Measured properties

[measured] RbClO3 (KBrO3 type, R3m, hexagonal axes, 15 atoms per cell): unit cell volume = 262.7 Å³
[measured] Li2CdGeO4 (Pmn21, 16 atoms per cell, diffraction): unit cell volume = 186.3 Å³
[measured] CaCO3 (R-3c, hexagonal axes, Z = 6, diffraction): unit cell volume = 368.1 Å³
[measured] KO3 (body-centred tetragonal, I4/mcm, 32 atoms per cell): unit cell volume = 523.3 Å³
[measured] KPrPdO3 (C2/m, 24 atoms per cell, 294 K, diffraction): unit cell volume = 374.2 Å³
[measured] GdMg3 (Fm-3m, 16 atoms per cell, diffraction): unit cell volume = 390.6 Å³
[measured] ThFeAsN (ZrCuSiAs type, P4/nmm, 8 atoms per cell): unit cell volume = 139 Å³
[measured] Cs2SnSe3 (C2/m, 24 atoms per cell, diffraction): unit cell volume = 988.7 Å³
[measured] Zr6Ni20P13 (P-6, Z = 1, diffraction): unit cell volume = 488.9 Å³
[measured] C12H10Cl2HgN2O4 (P-1, 31 atoms per cell, 298 K, diffraction): unit cell volume = 360.6 Å³
[measured] Ti3AlC2 (P63/mmc, Z = 2): unit cell volume = 152.6 Å³
[measured] CaCrO4 (I41/amd, Z = 4, diffraction): unit cell volume = 333.2 Å³
[measured] LiAl (NaTl type, Fd-3m, 16 atoms per cell, 300 K): unit cell volume = 259.2 Å³
[measured] Cs3Mo6P10O38 (P-1, 57 atoms per cell, diffraction): unit cell volume = 837.7 Å³
[measured] Rh3Sn2S2 (trigonal, R-3m, hexagonal axes, 21 atoms per cell): unit cell volume = 364.9 Å³
[measured] ZrCl2 (R3m, hexagonal axes, Z = 3, diffraction): unit cell volume = 192 Å³